DFT results

ZnCu (space group P6₃/mmc) was studied in DFT (r2SCAN), where its resistivity from phonons at 300 K (in the basal plane) equals 4.143 μΩ cm, its resistivity from phonons at 300 K (along c) equals 3.445 μΩ cm, its electron-phonon coupling constant λ equals 0.281 and its electrons' mean free path at 300 K equals 19.97 nm. In the lab, ZnCu (Pm-3m) shows a resistivity of 5 μΩ cm.
B2 YZn (space group Pm-3m) (-1% biaxial strain in the (001) plane) was studied in DFT (r2SCAN), where its resistivity from phonons at 300 K (in the basal plane) equals 44.55 μΩ cm, its resistivity from phonons at 300 K (along c) equals 37.46 μΩ cm, its electron-phonon coupling constant λ equals 0.582 and its electrons' mean free path at 300 K equals 2.978 nm. As measured, unstrained YZn (β' (ordered beta-brass type), Pm-3m) has a resistivity of 30 μΩ cm (single crystal, 298 K, approximate value).
Within DFT (PBEsol), fluorite-type CoSi2 (space group Fm-3m) (-3% uniaxial strain along [001]) is found to have a resistivity from phonons at 300 K (in the basal plane) of 8.922 μΩ cm, a resistivity from phonons at 300 K (along c) of 9.709 μΩ cm, an electron-phonon coupling constant λ of 0.383 and an electrons' mean free path at 300 K of 10.71 nm. As measured, unstrained CoSi2 (Fm-3m) has a resistivity of 15 μΩ cm (single crystal, 298 K, high residual resistivity from defects).
TiTaC₂ (space group R-3m) was studied in DFT (r2SCAN), where its resistivity from phonons at 300 K (in the basal plane) equals 16.01 μΩ cm, its resistivity from phonons at 300 K (along c) equals 15.44 μΩ cm, its electron-phonon coupling constant λ equals 0.542 and its electrons' mean free path at 300 K equals 6.264 nm.
Within DFT (PBEsol), LaAl₄ (space group I4/mmm) is found to have a resistivity from phonons at 300 K (in the basal plane) of 21.92 μΩ cm, a resistivity from phonons at 300 K (along c) of 16.53 μΩ cm, an electron-phonon coupling constant λ of 0.447 and an electrons' mean free path at 300 K of 7.098 nm.
Within DFT (r2SCAN), hexagonal NiSe is found to have a resistivity from phonons at 300 K (in the basal plane) of 38.59 μΩ cm, a resistivity from phonons at 300 K (along c) of 22.40 μΩ cm, an electron-phonon coupling constant λ of 0.798 and an electrons' mean free path at 300 K of 3.806 nm.
Within DFT (PBEsol), rocksalt NbC (biaxially strained by -0.8% in the (111) plane) is found to have a resistivity from phonons at 300 K (in the basal plane) of 16.75 μΩ cm, a resistivity from phonons at 300 K (along c) of 17.32 μΩ cm, an electron-phonon coupling constant λ of 0.776 and an electrons' mean free path at 300 K of 4.316 nm. In the lab, unstrained NbC (Fm-3m) shows a resistivity of 51.1 μΩ cm (298 K), a resistivity of 19 μΩ cm and an electron–phonon coupling constant of 0.61.
hexagonal close-packed Ag (at 3 GPa) was studied in DFT (r2SCAN), where its resistivity from phonons at 300 K (in the basal plane) equals 1.733 μΩ cm, its resistivity from phonons at 300 K (along c) equals 1.750 μΩ cm, its electron-phonon coupling constant λ equals 0.136 and its electrons' mean free path at 300 K equals 49.93 nm. Experiment gives Ag (Fm-3m) at ambient pressure a resistivity of 1.59 μΩ cm (bulk), a resistivity of 1.62 μΩ cm (300 K, conductivity) and an electron–phonon coupling constant of 0.1 (empirical, from tunnelling, Tc and specific heat).
Within DFT (r2SCAN), AlRu (space group P6₃/mmc) (in the AlCu lattice) is found to have a resistivity from phonons at 300 K (in the basal plane) of 22.25 μΩ cm, a resistivity from phonons at 300 K (along c) of 4.558 μΩ cm, an electron-phonon coupling constant λ of 0.392 and an electrons' mean free path at 300 K of 6.733 nm. Measurements on unstrained AlRu (Pm-3m) find a resistivity of 14.3 μΩ cm (polycrystal, 300 K, van der Pauw).
Within DFT (r2SCAN), CsCl-type MgLa (uniaxial strain ε = +2% along [001]) is found to have a resistivity from phonons at 300 K (in the basal plane) of 63.27 μΩ cm, a resistivity from phonons at 300 K (along c) of 58.69 μΩ cm and an electrons' mean free path at 300 K of 2.851 nm.
Within DFT (PBEsol), Ti2Ga (space group P63/mmc) (-3% biaxial strain in the (0001) plane) is found to have a resistivity from phonons at 300 K (in the basal plane) of 62.42 μΩ cm, a resistivity from phonons at 300 K (along c) of 34.99 μΩ cm, an electron-phonon coupling constant λ of 0.498 and an electrons' mean free path at 300 K of 2.585 nm.
TiCd (space group P4/nmm) (biaxially strained by +2% in the (001) plane) was studied in DFT (PBEsol), where its resistivity from phonons at 300 K (in the basal plane) equals 27.16 μΩ cm, its resistivity from phonons at 300 K (along c) equals 31.74 μΩ cm, its electron-phonon coupling constant λ equals 0.466 and its electrons' mean free path at 300 K equals 7.260 nm.
Within DFT (PBEsol), TaW₂ (space group P-3m1) is found to have a resistivity from phonons at 300 K (in the basal plane) of 3.838 μΩ cm, a resistivity from phonons at 300 K (along c) of 3.895 μΩ cm, an electron-phonon coupling constant λ of 0.187 and an electrons' mean free path at 300 K of 23.64 nm.
WP (space group P6₃/mmc) was studied in DFT (r2SCAN), where its resistivity from phonons at 300 K (in the basal plane) equals 28.43 μΩ cm, its resistivity from phonons at 300 K (along c) equals 13.07 μΩ cm and its electrons' mean free path at 300 K equals 5.408 nm. When WP (orthorhombic MnP-type (B31), Pnma) is measured, the resistivity is 40 μΩ cm (single crystal, 295 K, four-probe resistivity).
Within DFT (PBEsol), rocksalt TaC (uniaxial strain ε = +2.4% along [001]) is found to have a resistivity from phonons at 300 K (in the basal plane) of 15.30 μΩ cm, an electron-phonon coupling constant λ of 0.869 and an electrons' mean free path at 300 K of 4.199 nm. As measured, unstrained TaC (Fm-3m) has a resistivity of 25 μΩ cm (298 K) and an electron–phonon coupling constant of 0.62.
Within DFT (PBEsol), Cu ((001)-plane biaxial strain: -2.25%, cell clamped out of plane) is found to have a resistivity from phonons at 300 K (in the basal plane) of 1.475 μΩ cm, a resistivity from phonons at 300 K (along c) of 1.470 μΩ cm, an electron-phonon coupling constant λ of 0.108 and an electrons' mean free path at 300 K of 44.46 nm. In experiments on unstrained Cu (Fm-3m), the electron–phonon coupling constant is 0.13 (average over Fermi surface). In experiments on unstrained Cu (fcc, Fm-3m), the resistivity is 1.72 μΩ cm (293 K) and the resistivity is 1.7 μΩ cm (293 K).
WC-type TaAs was studied in DFT (PBEsol) (remark: doubtful), where its resistivity from phonons at 300 K (in the basal plane) equals 31.71 μΩ cm, its resistivity from phonons at 300 K (along c) equals 12.76 μΩ cm, its electron-phonon coupling constant λ equals 0.061 and its electrons' mean free path at 300 K equals 32.17 nm. In the lab, TaAs (I41md) shows a resistivity of 35 μΩ cm (single crystal, 300 K).
Within DFT (PBEsol), hexagonal Ag₂O (space group P-3m1) (remark: doubtful) is found to have a resistivity from phonons at 300 K (in the basal plane) of 35.82 μΩ cm.
Within DFT (r2SCAN), CoRuAl₂ (space group P4/mmm) ((1+1) SL) is found to have a resistivity from phonons at 300 K (in the basal plane) of 7.567 μΩ cm, a resistivity from phonons at 300 K (along c) of 5.581 μΩ cm, an electron-phonon coupling constant λ of 0.205 and an electrons' mean free path at 300 K of 18.80 nm.
Within DFT (r2SCAN), CuAl₃ (space group I4/mmm) is found to have a resistivity from phonons at 300 K (in the basal plane) of 4.224 μΩ cm, a resistivity from phonons at 300 K (along c) of 4.872 μΩ cm, an electron-phonon coupling constant λ of 0.416 and an electrons' mean free path at 300 K of 14.54 nm.
Within DFT (PBEsol), Al (biaxially strained by +1.5% in the (001) plane) (remark: doubtful: the k-mesh, or the interpolation on it, may be too coarse) is found to have a resistivity from phonons at 300 K (in the basal plane) of 2.515 μΩ cm, a resistivity from phonons at 300 K (along c) of 2.560 μΩ cm, an electron-phonon coupling constant λ of 0.441 and an electrons' mean free path at 300 K of 21.14 nm. Measurements on unstrained Al (Fm-3m) find an electron–phonon coupling constant of 0.38 (by McMillan's formula). Measurements on unstrained Al (fcc, Fm-3m) find a resistivity of 2.82 μΩ cm (293 K) and a resistivity of 2.6 μΩ cm (273 K).
Within DFT (PBEsol), YB₂ (space group P6/mmm) (in the ScB₂ lattice) is found to have a resistivity from phonons at 300 K (in the basal plane) of 15.10 μΩ cm, a resistivity from phonons at 300 K (along c) of 19.48 μΩ cm, an electron-phonon coupling constant λ of 0.690 and an electrons' mean free path at 300 K of 6.329 nm. As measured, unstrained YB2 (AlB2 type, P6/mmm) has a resistivity of 39 μΩ cm (single crystal, in the basal plane). As measured, unstrained YB2 (phase not stated) has a resistivity of 39 μΩ cm (298 K, probably sintered sample).
rocksalt LaSb (biaxially strained by -3% in the (001) plane) was studied in DFT (PBEsol) (remark: doubtful), where its resistivity from phonons at 300 K (in the basal plane) equals 30.83 μΩ cm, its resistivity from phonons at 300 K (along c) equals 38.75 μΩ cm, its electron-phonon coupling constant λ equals 0.090 and its electrons' mean free path at 300 K equals 27.53 nm.
NaAlGa (space group P4/nmm) (on the lattice of NaAlSi) was studied in DFT (PBEsol) (remark: doubtful), where its resistivity from phonons at 300 K (in the basal plane) equals 18.98 μΩ cm, its electron-phonon coupling constant λ equals 0.828 and its electrons' mean free path at 300 K equals 7.146 nm.